The measured first ionization energy of terbium is 5.86 eV. The first ionization energy of the dysprosium atom is 5.94 eV. For holmium, the first ionization energy is 6.02 eV. For erbium, the first ionization energy is 6.11 eV. What is the first ionization energy of thulium? It is 6.18 eV. The element ytterbium has a first ionization energy of 6.25 eV.